We ran PET-OMAD-S (machine-learned potential) on zinc-blende AlP (F-43m, no. 216) and found that its Poisson's ratio (Hill) is 0.279, its longitudinal sound speed in the polycrystalline material is 7.711 km s⁻¹, its transverse acoustic velocity v_T in polycrystalline form is 4.267 km s⁻¹ and its Θ_D (elastic) is 517.4 K. In the lab, it shows a Debye temperature of 687 K (300 K). We ran PBEsol on cubic perovskite RbMgF3 (Pm-3m, no. 221) and found that its Poisson's ratio (Hill) is 0.239, its longitudinal sound speed in the polycrystalline material is 5.716 km s⁻¹, its transverse acoustic velocity v_T in polycrystalline form is 3.348 km s⁻¹ and its Θ_D (elastic) is 466.1 K. When YRh3Al (Pm-3m, no. 221) is calculated with PBEsol, the Poisson's ratio (Hill) is 0.368. We ran PBEsol on cubic BAs (F-43m, no. 216) (at a pressure of 4 GPa) and found that its Poisson's ratio (Hill) is 0.165, its longitudinal sound speed in the polycrystalline material is 7.870 km s⁻¹, its transverse acoustic velocity v_T in polycrystalline form is 4.986 km s⁻¹ and its Θ_D (elastic) is 691.0 K. In experiments on BAs (F-43m) at ambient pressure, the Debye temperature is 668 K (single crystal, calorimetric, low-temperature heat capacity). In experiments on BAs (cubic, F-43m) at ambient pressure, the Poisson's ratio is 0.22. When rock-salt KF is calculated with PBEsol, the Poisson's ratio (Hill) is 0.272, the longitudinal sound speed in the polycrystalline material is 4.752 km s⁻¹, the transverse acoustic velocity v_T in polycrystalline form is 2.660 km s⁻¹ and the Θ_D (elastic) is 333.2 K. Experimentally, it has a Poisson's ratio of 0.275 (NaCl structure, polycrystal, 298 K, Voigt-Reuss-Hill average of single-crystal constants, from single-crystal elastic constants), a longitudinal speed of sound of 4.641 km/s (298 K), a transverse speed of sound of 2.609 km/s (rock salt, 298 K, Hill average of single-crystal constants, ultrasonic pulse) and a Debye temperature of 336 K (cubic). When Nb3Bi (Pm-3n, no. 223) is calculated with r2SCAN, the Poisson's ratio (Hill) is 0.318, the longitudinal sound speed in the polycrystalline material is 4.971 km s⁻¹, the transverse acoustic velocity v_T in polycrystalline form is 2.567 km s⁻¹ and the Θ_D (elastic) is 319.7 K. We ran PBEsol on NaTaN2 (R-3m) (-2.4% biaxial strain in the (11-20) plane) and found that its Poisson's ratio (Hill) is 0.221, its longitudinal sound speed in the polycrystalline material is 6.186 km s⁻¹, its transverse acoustic velocity v_T in polycrystalline form is 3.703 km s⁻¹ and its Θ_D (elastic) is 543.7 K. We ran PBEsol on NaCl-type KI and found that its Poisson's ratio (Hill) is 0.288, its longitudinal sound speed in the polycrystalline material is 2.548 km s⁻¹, its transverse acoustic velocity v_T in polycrystalline form is 1.389 km s⁻¹ and its Θ_D (elastic) is 132.1 K. Experimentally, it has a Poisson's ratio of 0.29 (polycrystal, 298 K), a longitudinal speed of sound of 2.536 km/s (rock salt, single crystal, 295 K, Hill average of single-crystal constants, ultrasonic pulse), a transverse speed of sound of 1.375 km/s (rock salt, single crystal, 300 K, Hill average of single-crystal constants, ultrasonic pulse) and a Debye temperature of 131 K (NaCl structure, 298 K, from elastic constants). We ran PBEsol on NbRu2Al (Fm-3m, no. 225) and found that its Poisson's ratio (Hill) is 0.285, its longitudinal sound speed in the polycrystalline material is 6.709 km s⁻¹, its transverse acoustic velocity v_T in polycrystalline form is 3.680 km s⁻¹ and its Θ_D (elastic) is 502.7 K. We ran PBEsol on Nowotny–Juza LiZnP and found that its Poisson's ratio (Hill) is 0.190, its longitudinal sound speed in the polycrystalline material is 6.183 km s⁻¹, its transverse acoustic velocity v_T in polycrystalline form is 3.826 km s⁻¹ and its Θ_D (elastic) is 506.8 K. We ran AM05 on Cs2AgYI6 (Fm-3m) and found that its Poisson's ratio (Hill) is 0.347, its longitudinal sound speed in the polycrystalline material is 2.386 km s⁻¹, its transverse acoustic velocity v_T in polycrystalline form is 1.155 km s⁻¹ and its Θ_D (elastic) is 110.1 K. We ran PBEsol on TiMoCu2 (Pmmm, no. 47) and found that its Poisson's ratio (Hill) is 0.349, its longitudinal sound speed in the polycrystalline material is 5.590 km s⁻¹, its transverse acoustic velocity v_T in polycrystalline form is 2.691 km s⁻¹ and its Θ_D (elastic) is 379.3 K. When rock-salt LiCl is calculated with PBE+D3(BJ), the Poisson's ratio (Hill) is 0.199, the longitudinal sound speed in the polycrystalline material is 5.861 km s⁻¹, the transverse acoustic velocity v_T in polycrystalline form is 3.592 km s⁻¹ and the Θ_D (elastic) is 467.4 K. Experiment gives it a Poisson's ratio of 0.217 (rock salt, 300 K, Hill average of measured single-crystal constants, ultrasonic pulse), a longitudinal speed of sound of 5.273 km/s (rock salt, 295 K, Hill average of measured single-crystal constants, ultrasonic pulse), a transverse speed of sound of 3.108 km/s (rock salt, 300 K, Hill average of measured single-crystal constants, ultrasonic pulse) and a Debye temperature of 422 K (calorimetric, low-temperature limit). We ran r2SCAN on β-LiAg (Pm-3m, no. 221) and found that its Poisson's ratio (Hill) is 0.372. When rock-salt TlBr (Fm-3m, no. 225) is calculated with PBE, the Poisson's ratio (Hill) is 0.323, the longitudinal sound speed in the polycrystalline material is 2.025 km s⁻¹, the transverse acoustic velocity v_T in polycrystalline form is 1.035 km s⁻¹ and the Θ_D (elastic) is 102.0 K. When TlBr (CsCl type, Pm-3m) is measured, the Poisson's ratio is 0.323 (single crystal, 298 K, Hill average of single-crystal constants, ultrasonic pulse), the longitudinal speed of sound is 2.142 km/s (single crystal, 298 K, Hill average of single-crystal constants, ultrasonic pulse), the transverse speed of sound is 1.096 km/s (single crystal, 298 K, Hill average of single-crystal constants, ultrasonic pulse) and the Debye temperature is 114.5 K (single crystal, 300 K, from elastic constants, Hill average of single-crystal constants, ultrasonic pulse). We ran PBEsol on antifluorite K2S (at a pressure of 8 GPa) and found that its Poisson's ratio (Hill) is 0.439, its longitudinal sound speed in the polycrystalline material is 5.074 km s⁻¹, its transverse acoustic velocity v_T in polycrystalline form is 1.674 km s⁻¹ and its Θ_D (elastic) is 191.9 K. When rock-salt RbF (Fm-3m, no. 225) is calculated with PBEsol, the Poisson's ratio (Hill) is 0.286, the longitudinal sound speed in the polycrystalline material is 3.499 km s⁻¹, the transverse acoustic velocity v_T in polycrystalline form is 1.916 km s⁻¹ and the Θ_D (elastic) is 226.8 K. In experiments on RbF (Fm-3m), the Poisson's ratio is 0.303 (rock salt, single crystal, 300 K, Hill average from single-crystal constants, ultrasonic pulse), the longitudinal speed of sound is 3.42 km/s (rock salt, polycrystal), the transverse speed of sound is 1.82 km/s (rock salt, polycrystal) and the Debye temperature is 224 K (from elastic constants). When AlBN2 (P-4m2, no. 115) ((110) in-plane biaxial strain of -2%) is calculated with PBEsol, the Poisson's ratio (Hill) is 0.242, the longitudinal sound speed in the polycrystalline material is 12.41 km s⁻¹, the transverse acoustic velocity v_T in polycrystalline form is 7.233 km s⁻¹ and the Θ_D (elastic) is 1200 K. We ran PBEsol on WNbMo2 (P2/m, no. 10) and found that its Poisson's ratio (Hill) is 0.307, its longitudinal sound speed in the polycrystalline material is 5.877 km s⁻¹, its transverse acoustic velocity v_T in polycrystalline form is 3.100 km s⁻¹ and its Θ_D (elastic) is 410.4 K. We ran PBEsol on rock-salt ZnO (Fm-3m, no. 225) and found that its Poisson's ratio (Hill) is 0.335, its longitudinal sound speed in the polycrystalline material is 6.354 km s⁻¹, its transverse acoustic velocity v_T in polycrystalline form is 3.163 km s⁻¹ and its Θ_D (elastic) is 494.5 K. As measured, ZnO (P63mc) has a longitudinal speed of sound of 6340 m/s and a transverse speed of sound of 2.86 km/s (298 K). As measured, ZnO (wurtzite, P63mc) has a Debye temperature of 416 K (extrapolated to 0 K). As measured, ZnO (zincite, P63mc) has a Poisson's ratio of 0.357. We ran PBEsol on rock-salt BaSe and found that its Poisson's ratio (Hill) is 0.262, its longitudinal sound speed in the polycrystalline material is 3.720 km s⁻¹, its transverse acoustic velocity v_T in polycrystalline form is 2.111 km s⁻¹ and its Θ_D (elastic) is 213.4 K. We ran PBEsol on rock-salt BaS (Fm-3m) and found that its Poisson's ratio (Hill) is 0.265, its longitudinal sound speed in the polycrystalline material is 4.277 km s⁻¹, its transverse acoustic velocity v_T in polycrystalline form is 2.420 km s⁻¹ and its Θ_D (elastic) is 253.1 K. When antifluorite Rb2O is calculated with PBE, the Poisson's ratio (Hill) is 0.348, the longitudinal sound speed in the polycrystalline material is 2.945 km s⁻¹, the transverse acoustic velocity v_T in polycrystalline form is 1.421 km s⁻¹ and the Θ_D (elastic) is 158.3 K. We ran PBEsol on alpha′-Ag3In (Pm-3m) (at 5 GPa) and found that its Poisson's ratio (Hill) is 0.383, its longitudinal sound speed in the polycrystalline material is 4.063 km s⁻¹, its transverse acoustic velocity v_T in polycrystalline form is 1.769 km s⁻¹ and its Θ_D (elastic) is 231.4 K.